Laboratory data

## DyFe4Ge2 (P42/mnm, where the crystal structure changes too, by neutron diffraction)
Measured results
Néel temperature: 55 K

## Al4CeCo (Pmma, of the Ce moments, from the electrical resistivity, on a polycrystal, for Ce)
Measured results
Néel temperature: 13.5 K

## Na2PrO3 (C2/c, roughly, by muon spin spectroscopy, on a powder)
Measured results
Néel temperature: 4.9 K